Simulation summary

Calculations on intermetallic CsNa2Bi [Fm-3m] with PBEsol+D3 (remark: doubtful: the gap is so narrow that the bands may be crossed or inverted) yield a computed band gap of 0.14 eV. With DFT-HSE06, we obtain for LiOH [P4/nmm] a computed band gap of 6.15 eV. Calculations on the cesium praseodymium neodymium sulfide Cs2PrNdS4 [P2/m] with DFT-HSE06 (remark: 4f levels left out) yield a computed band gap of 3.00 eV. Calculations on Ga6SbIO14F2 [C2/m] with G0W0 with spin-orbit coupling yield a computed band gap of 2.69 eV. With DFT-HSE06, we obtain for Mg(OTf)2 (MgC2S2O6F6) [R-3] a computed band gap of 8.98 eV. Calculations on AcVO4 [I41/a] with DFT-HSE06 yield a computed band gap of 4.88 eV. With r2SCAN+rVV10, we obtain for Ce2H2BrCl3 [P3m1] a computed band gap of 0.74 eV. Calculations on the indium fluoride In2F3 [C2/m] with DFT-PBEsol yield a computed band gap of 1.04 eV. With r2SCAN-L, we obtain for the strontium calcium iodide SrCaI4 [P2/m] (+2% (100) biaxial strain, out-of-plane dimension fixed) a computed band gap of 3.98 eV. With DFT-PBEsol, we obtain for intermetallic TaPt3 [Pm-3m] a computed band gap of 0.00 eV. Calculations on Au4SnS2F4 [P4/mnc] with DFT-HSE06 yield a computed band gap of 2.02 eV. With GFN1-xTB (tight binding), we obtain for elemental silicon-III (uniaxial strain ∥ [111]: +2.4%) a computed band gap of 0.00 eV. As measured, unstrained Si (Ia-3) has a band gap of 0.03 eV (far-infrared transmission). Calculations on intermetallic Mo5Ni4 [I4/mmm] with DFT-PBEsol yield a computed band gap of 0.00 eV. Calculations on AlPO4·2H2O [P21/c] with DFT-r2SCAN yield a computed band gap of 6.39 eV. With DFT-HSE06, we obtain for ScAlGe [C2/m] a computed band gap of 0.00 eV. Calculations on the magnesium manganese titanium sulfide Mg2Mn3TiS8 [C2/m] with DFT-HSE06 yield a computed band gap of 0.00 eV.